First-principles data

compound, symmetry, case, functional, remark, result, experimental value
Tm3CuO6, P-1, -, r2SCAN, -, E_f -3.2 eV per atom, -
C2H3BF4LiN, P21/c, -, r²SCAN+rVV10, without LO-TO splitting, highest phonon wavenumber at q = 0 (without LO–TO splitting) 3148 cm⁻¹, -
HgMgS₂, R3m, at 4 GPa, LMBJ, -, calculated smallest direct gap 1.920 eV, -
BiO₄Ta, I4₁/amd, -, HSE06, -, calculated smallest direct gap 4.552 eV; median energy of optical excitations 8.697 eV, "BiO4Ta (P-1): band gap = 3.06 eV (powder, UV-vis diffuse reflectance)"
Bi₂Hf₃Pd₄Sb₂, I4̄2m, -, r²SCAN shifted to the HSE06 gap, -, calculated E_onset − Eg 0.83 eV; direct absorption onset at α = 10 μm⁻¹ 1.49 eV; α_direct at λ = 589 nm 50 per μm; limiting efficiency of a 0.5-micrometre-thick solar cell based on the direct absorption spectrum 6.3 %, -
Ba₂NpPdS₆, C2/m, -, r²SCAN+rVV10, -, V/N 24 A^3/atom, -
Cs2TlMg2Br7, I4/mmm, -, r²SCAN+rVV10, -, V/N 33 A^3/atom, -
Mg₃Mn₃Se₄Te₂, P3m1, -, HISS, not the ground state, max. atomic spin moment ms 4.638 Bohr magnetons, -